Simulation summary

formula & symmetry & case & method & remark & result & experiment \\
\hline
RbHg2In4 & I4/mmm & (312) surface & r2SCAN+rVV10 & - & γ$_{surf}$ 0.4 J/m² & - \\
TiVO$_4$ & Pmn2$_1$ & - & HSE & - & calculated E$_g$ 2.5 eV & - \\
ZrNbSi & Pnma & - & r²SCAN & - & electrical resistivity of a square nanowire 8 nm wide at 300 K (r2SCAN, with any SOC correction) 38.9 μΩ-cm; τ$_{Drude}$ (300 K, r2SCAN, SOC-corrected where applicable) 14.0 fs; Ziman resistivity ρ$_e$-ph at T = 77 K 4.24 μΩ-cm; unscreened plasma frequency (r2SCAN, spin-orbit corrected where applicable) 3.03 eV; (1/ρ)(dρ/dT) of the phonon-limited resistivity at 300 K in r2SCAN with any SOC correction 0.388 % per K; maximum-to-minimum directional resistivity ratio from r2SCAN with any spin-orbit coupling correction 2.24 & - \\
O'3-NaNiO2 & C2/m & - & LDA, Reuss's bound, as under hydrostatic pressure & - & bulk modulus B$_0$ 134 GPa & bulk modulus = 119.6 GPa (monoclinic Jahn-Teller distorted layered, 290 K, high-pressure neutron powder diffraction) \\
MgNi4Sb & F-43m & Ag substituting for Mg, 1 in 4 & PBEsol+DMFT & - & largest persistent d-electron local moment in the paramagnet 0.156 μ_B; largest instantaneous d-shell magnetic moment 0.991 μ_B & - \\
TaS2 & Fmm2 & started as Cmm2 & r2SCAN+D3(BJ) & - & mean atomic volume 20 Å³ per atom & TaS2 (P63/mmc): volume = 19.18 Å³/atom (diffraction) \\
Ba$_2$CaCu$_2$ZnO$_6$ & P4/mmm & - & r²SCAN & - & per-axis rms displacement of Ba atoms from equilibrium at 0 K 0.036 angstrom; per-axis rms displacement of Ca atoms from equilibrium at 0 K 0.046 angstrom; per-axis rms displacement of Cu atoms from equilibrium at 0 K 0.038 angstrom; per-axis rms displacement of Zn atoms from equilibrium at 0 K 0.050 angstrom; per-axis rms displacement of O atoms from equilibrium at 0 K 0.063 angstrom & - \\
thortveitite (Sc$_2$Si$_2$O$_7$) & C2/m & - & GGA-PBEsol & - & calculated E$_g$ 4.4 eV & - \\
amorphous GeTeSe (atomic ratio Ge:Te:Se = 30:43:27) & - & - & r2SCAN+rVV10 & a learned potential made the glass & density 4.97 g/cm^3 & - \\
Rb$_2$AgMgCl$_5$ & Cmc2$_1$ & - & r2SCAN+rVV10 & - & hull distance 47 meV/atom; atomisation energy per atom 3.37 eV per atom; density 3.30 g/cm^3 & - \\
Cu$_2$CdSnTe$_2$S$_2$ & Fmm2 & - & GGA-PBEsol & - & bulk modulus B$_0$ 60 GPa & - \\
MgS & F-43m & - & HSE06+D3 & - & mean atomic volume 22 Å³ per atom & MgS (Fm-3m): volume = 17.61 Å³/atom (diffraction) \\